| formula | space group | case | observed | functional | remark | result |
|---|---|---|---|---|---|---|
| KFeRhS3 | P2_1/m | - | - | DFT-r2SCAN | - | net magnetization 0.0 μB per atom |
| Al4NP3 | Amm2 | P = 12 GPa | - | DFT-r2SCAN | - | lowest optical phonon frequency at Γ (imaginary shown as negative) 83.46 cm^-1 |
| CrTa2O5N | Pc | - | - | DFT-HSE06 | - | size of the largest magnetic moment inside any chromium atomic sphere 2.47 Bohr magnetons |
| C8H12BrN3O3S | P2_1 | - | - | r2SCAN+rVV10 | - | Br NQCC (absolute value) 28.9 MHz; highest-frequency Br NQR line 15.4 MHz |
| Nb2WFe5B2 | P4/mbm | - | - | DFT-r2SCAN | - | V_zz(Nb) 3.05 ×10²¹ V/m²; asymmetry parameter η of the Nb EFG tensor 0.41; Nb NQCC (absolute value) 23.6 MHz; highest-frequency Nb NQR line 3.87 MHz; V_zz(W) -13.4 ×10²¹ V/m²; asymmetry parameter η of the W EFG tensor 0.20 |
| KLa2CuMo4O16 | P1 | - | - | DFT-r2SCAN | - | net magnetization 0.0 μB per atom |
| BI3 | P63/m | at 6 GPa | - | HSE06+D3 | - | computed bandgap 2.8 eV |
| film of TiB2 on GaN(10-10) | - | - | - | r2SCAN with HSE06 band edges | this method failed its lab check | electron Schottky barrier 0.77 eV; hole Schottky barrier 2.38 eV |
| Mg4RhPd2Au | R-3m | - | - | DFT-r2SCAN | - | V_zz(Rh) -0.92 ×10²¹ V/m²; asymmetry parameter η of the Rh EFG tensor 0.00 |
| K2Cu(SeO4)2 | P-1 | - | - | DFT-r2SCAN | - | conduction-band effective mass along a 4.0 m0 |
| Y4PdPtAl2 | Pmm2 | 1/1 superlattice | - | HSE12 | - | near-Fermi-level density of states (DOS, window half-width ≈ 0.4 eV) 0.612 states/eV per atom |
| Ba3Ga2Pb2 | Immm | - | - | DFT-r2SCAN | - | D(E_F) with spin-orbit interaction 0.33 per eV per atom |
| La2CuGe6 | Amm2 | - | - | DFT-r2SCAN | - | shortest Cu–Ge bond length 2.41 angstrom; minimum Ge–Ge interatomic distance 2.45 angstrom; shortest La–Ge bond length 3.14 angstrom |
| Sr2Au4SnSi3 | P-4m2 | - | - | DFT-r2SCAN | - | reflection dip wavelength λ_dip 540 nm; dip reflectivity R_dip 44 % |
| L12 TiIr3 | Pm-3m | - | - | DFT-HSE06 | - | formation energy from the elements -0.9 eV/atom |
| Sr3Pd2Ag4 | C2/m | - | - | DFT-r2SCAN | - | volume-specific absorption cross-section σ_abs/V of a small sphere in H₂O (400–700 nm) 28 μm²/μm³; volume-specific absorption cross-section σ_abs/V of a small sphere in H₂O (700–1350 nm) 8.7 μm²/μm³ |
| Zr2Ni2InBi | I-42d | hole transport | - | r2SCAN + SOC | The undoped crystal's own electrons and holes change the coefficient by 10 μV/K or more up to 10¹⁹ per cm³ at 600 K and up to 10²⁰ at 900 K, and the second set's often at heavier doping and lower temperature too. Those values, of which some even have their sign reversed, hang on the gap, and on giving electrons and holes the same relaxation time. HSE06 gives these bands a gap of 0.50 eV | absolute Seebeck coefficient S(T = 300 K) at doping level N = 1e+18 cm⁻³ 644 uV/K; absolute Seebeck coefficient S(T = 300 K) at doping level N = 1e+19 cm⁻³ 446 uV/K; absolute Seebeck coefficient S(T = 300 K) at doping level N = 1e+20 cm⁻³ 250 uV/K; absolute Seebeck coefficient S(T = 300 K) at doping level N = 1e+21 cm⁻³ 83 uV/K |
| GdCuOS | P4/nmm | - | - | DFT-r2SCAN | - | Cu NQCC (absolute value) 0.225 MHz; highest-frequency Cu NQR line 0.112 MHz; V_zz(O) 1.13 ×10²¹ V/m²; asymmetry parameter η of the O EFG tensor 0.00; O NQCC (absolute value) 0.697 MHz; highest-frequency O NQR line 0.209 MHz |
| Au2Pd3Sn2(1 0 0) slab | C2/m | 9.0 Å thick film | - | WC | - | near-Fermi-level density of states (DOS, window half-width ≈ 0.2 eV) 0.421 states/eV per atom |
| Zr4Pd4LiAg3 | Imm2 | - | - | DFT-r2SCAN | doubtful: the cell and its end members may not have kept one structure | ZrPdAg–ZrPdLi mixing energy (I4mm endmembers as reference) -10.05 meV atom⁻¹ |
| 4M-YSeF | - | selenium antisite on the fluorine site, lattice site 2e (0.55, 0.25, 0.04), growth environment where the defect forms most readily | - | r2SCAN with HSE06 band edges | - | defect formation energy at mid-gap 1.83 eV |
| KZr2(PO4)3 | R-3c | - | - | DFT-r2SCAN | - | average on-site force constant of K 33 N/m; average on-site force constant of Zr 398 N/m; average on-site force constant of P 1018 N/m; average on-site force constant of O 348 N/m |
| rock-salt NaH | - | - | volume 14.53 Å³/atom (diffraction) | BLYP | - | volume per atom 14 Å³/atom |
| NaMo2O2(PO4)(P2O7) | P-1 | - | - | r2SCAN+U | - | V_zz(Na) 0.74 ×10²¹ V/m²; asymmetry parameter η of the Na EFG tensor 0.90; Na NQCC (absolute value) 1.85 MHz; highest-frequency Na NQR line 1.04 MHz |